Calculated properties

[r²SCAN] Ag6ZnSb (silver zinc antimonide) in P4/mmm: volume per atom = 17.9 Å³/atom
[LDA] Mg-Rh-Al compound Mg2RhAl3 in R-3m: volume per atom = 16.2 Å³/atom
[r²SCAN] zinc blende ZnS in F-43m: volume per atom = 19.6 Å³/atom [lab value: volume = 20.51 Å³/atom (diffraction)]
[r²SCAN] LiHf2O3(BO3) in P21/c: volume per atom = 10.5 Å³/atom
[r²SCAN] Sr3Rh7Zn2 in R-3m: volume per atom = 18.1 Å³/atom
[MACE-MPA-0+D3(BJ) (machine-learned potential)] ordered In0.8Al0.2P0.8Sb0.2 in Cm: volume per atom = 26.1 Å³/atom
[HSE06+D3(BJ)] C18H10S4 in P-1: volume per atom = 11.8 Å³/atom
[TM] Pd4Te (palladium telluride) in P-421c: volume per atom = 16.7 Å³/atom
[MS0] CdSbAs in P3m1: volume per atom = 24.3 Å³/atom
[HSE06+D3] UW2Se6 in Cm: volume per atom = 21.0 Å³/atom
[r²SCAN] HgSnS3 in P21/m: volume per atom = 24.4 Å³/atom
[TM] BaGa2B2S7 in R32: volume per atom = 27.8 Å³/atom